First-principles data

Q: What does r2SCAN+rVV10 give for Ba2HfSe4 in P2_1/m, monoclinic?
A: The theoretical smallest same-k valence-to-conduction gap with SOC is 2.41 eV.

Q: What does r2SCAN+rVV10 give for Rb4CdSb2 in R-3m, rhombohedral?
A: The theoretical smallest same-k valence-to-conduction gap with SOC is 0.95 eV.

Task: estimate the r2SCAN meta-GGA result for RuAsTe in P2_1/c, monoclinic.
Answer: theoretical smallest same-k valence-to-conduction gap with SOC 0.72 eV

Q: What does r2SCAN+rVV10 give for Ba2HfS4 in P21/m?
A: The theoretical smallest same-k valence-to-conduction gap with SOC is 2.86 eV.

Experimentally, CsPb0.5Sn0.5I3 (alloy, Pnma) has a band gap of 1.34 eV (film, optical absorption).
Task: estimate the r2SCAN+rVV10 result for Cs2PbSnI6 in P4/mmm.
Answer: theoretical smallest same-k valence-to-conduction gap with SOC 0.06 eV

Task: estimate the r2SCAN+rVV10 result for PbMg3Cl8 in R-3m.
Answer: theoretical smallest same-k valence-to-conduction gap with SOC 4.07 eV

Task: estimate the r2SCAN meta-GGA result for Cs5Au4I in P4/mmm.
Answer: theoretical smallest same-k valence-to-conduction gap with SOC 1.86 eV

Q: What does r2SCAN+rVV10 give for SbAsF8 in P21/m?
A: The theoretical smallest same-k valence-to-conduction gap with SOC is 4.68 eV.